DFT results

Calculations on WSi₂C₃ in Cmc2₁, No. 36 with PET-OMat-S (machine-learned potential) yield a volume of 11.3 Å^3/atom.
Calculations on HfO₂-Ta₂O₅-SiO₂ glass (molar ratio 73.7:11.7:14.5) with r²SCAN+rVV10 (remark: a learned potential made the glass) yield a dens. of 7.98 g/cc.
Calculations on wurtzite CdS in P6₃mc, No. 186 (uniaxially strained by -2.25% along [11̄00]) with optB86b-vdW (remark: without LO-TO splitting) yield a maximum zone-center phonon frequency (no LO-TO splitting) of 293 cm-1. In the lab, CdS (F-43m) shows a highest zone-centre phonon of 246 cm⁻¹ (film, 4.1 nm, 100 K, in situ resonant Raman).
With r²SCAN+rVV10, we obtain for Na₂SnBr₅ in Cmcm, No. 63 an interband contribution to ε2 at 3 eV of 0.76 and an interband contribution to ε2 at 5 eV of 2.6.
Calculations on T′-Nd2CuO4 in I4/mmm with DFT-r2SCAN yield a square root of the per-axis mean-square displacement (MSD) of Nd at 0 K of 0.031 Å, a square root of the per-axis mean-square displacement (MSD) of Cu at 0 K of 0.039 Å and a square root of the per-axis mean-square displacement (MSD) of O at 0 K of 0.057 Å.
With r²SCAN+rVV10, we obtain for La₂PdAg₂Bi₄ in P4/mmm, No. 123 a net spin moment of 0.00 μB/atom.
Calculations on BaBiIO₆ in P312, No. 149 with r²SCAN with spin–orbit coupling yield a hole-band spin splitting of 5 meV and a spin splitting of the conduction band of 220 meV.
With r²SCAN with spin–orbit coupling, we obtain for holes in Sr3CaTi4O12 in C2 a S (300 K, doping 1e+18 cm⁻³) of 733 uV/K, a S (300 K, doping 1e+19 cm⁻³) of 535 uV/K, a S (300 K, doping 1e+20 cm⁻³) of 339 uV/K and a S (300 K, doping 1e+21 cm⁻³) of 155 uV/K.
Calculations on LaCuSnSe₃ in P2₁/m, No. 11 with r²SCAN+rVV10 shifted to the HSE06 gap yield a theoretical absorption onset relative to the band gap of 0.46 eV, an energy at which direct absorption first reaches 10 per micrometre of 2.66 eV, a direct optical absorption coefficient α at λ = 589 nm of 2.3 per μm and a maximum theoretical PV efficiency for a 0.5-micrometer-thick absorber (direct absorption only) of 17.1 %.
With DFT-r2SCAN, we obtain for Zr2TaNb2Mn6Fe2Al2 in I-4 a shear modulus G of 82 GPa and an elastic modulus (E) of 196 GPa.
With PBEsol with spin–orbit coupling, we obtain for Ca₂Ir₂Cu in Immm, No. 71 a plasma frequency along the a axis of 2.7 eV, a b-axis plasma energy of 6.3 eV and a Drude plasma energy ħω_p in the c direction of 1.9 eV.
Calculations on GdAsO₃ in P2₁/c, No. 14 with DFT-r2SCAN yield a principal EFG component Vzz at the Gd site of 9.80 ×10²¹ V/m², an EFG asymmetry parameter η at the Gd site of 0.72, an unsigned quadrupole coupling constant (QCC) of Gd of 301 MHz, a maximum gadolinium nuclear quadrupole resonance (NQR) frequency of 163 MHz, a principal EFG component Vzz at the As site of -27.1 ×10²¹ V/m² and an EFG asymmetry parameter η at the As site of 0.14.
With r²SCAN+rVV10, we obtain for AgMg2InSe4 in Cm an elastic tensor component C46 of -0.1 GPa.
With r²SCAN+rVV10, we obtain for LiPd(0001) [P6̄m2]/Bi₂Se₃(0001) [R3̄m] a shortest distance across the interface of 2.35 Å and an interface dipole of -0.66 eV.
With DFT-HSE06, we obtain for V_Mg–Ti_Mg in MgO in Fm3̄m, No. 225 a transition level ε(-1/-2) measured from the VBM of 5.85 eV and a transition level ε(-1/-2) measured down from the CBM of 0.70 eV.
With DFT-PBEsol, we obtain for RhAsS in P2₁3, No. 198 a lowest optical phonon frequency at Γ (imaginary shown as negative) of 142.4 cm-1, a mean κ_lat (T = 300 K) of 34.11 W/m-K and an average κL at 300 K (isotopically pure) of 34.19 W/m-K.
With DFT-r2SCAN, we obtain for Sr₂CaRh₄Sn₃ in P4̄m2, No. 115 a 400–700 nm absorption cross section per volume of a sphere in water in the small-particle limit of 21 μm²/μm³ and a 700–1350 nm absorption cross section per volume of a sphere in water in the small-particle limit of 6.6 μm²/μm³.
Calculations on a-Ta₀.₈Ba₀.₂O₂.₂ on a SiGe₃ substrate with r²SCAN with hybrid band edges (remark: a learned potential made the glass; this method failed its lab check) yield a ΔEc (Ta₀.₈Ba₀.₂O₂.₂ relative to SiGe₃) of 1.442 eV and a ΔEv (SiGe₃ relative to Ta₀.₈Ba₀.₂O₂.₂) of 3.443 eV.
Calculations on La₃AlVS₇ in P6₃, No. 173 with DFT-r2SCAN yield a mean-field transition temperature TMF of 399 K, a Weiss temperature of -313 K, a magnon bandwidth W of 81 meV, a max. magnon speed of 38 km/s and a lowest magnon velocity of 0.48 km/s.
Calculations on Cu₂MgInS₄ in I4̄2m, No. 121 with DFT-r2SCAN yield a bulk modulus (K) of 70.1 GPa.
Calculations on AlAs0.5625Sb0.4375/GaAs0.4375Sb0.5625 on InP(001) with HSE06 with spin–orbit coupling yield a ΔEc (GaAs₀.₄₃₇₅Sb₀.₅₆₂₅ relative to AlAs₀.₅₆₂₅Sb₀.₄₃₇₅) of -0.282 eV, a ΔEv (AlAs₀.₅₆₂₅Sb₀.₄₃₇₅ relative to GaAs₀.₄₃₇₅Sb₀.₅₆₂₅) of -0.578 eV, a theoretical bandgap of AlAs₀.₅₆₂₅Sb₀.₄₃₇₅ of 1.553 eV and a theoretical bandgap of GaAs₀.₄₃₇₅Sb₀.₅₆₂₅ of 0.693 eV.
With DFT-r2SCAN, we obtain for MgZrAg₂ in Fm3̄m, No. 225 a real permittivity ε′ at 633 nm of -2.1 and an imaginary permittivity ε″ at 633 nm of 16.
With DFT-r2SCAN, we obtain for La₂O₃-doped Al₂O₃ glass (5 mol% La₂O₃) (remark: a learned potential made the glass) a static dielectric constant of 9.292.
Calculations on BeCuAgCl4 in I-4 with PET-OMAD-S (machine-learned potential) yield a ΔHf of -0.87 eV per atom.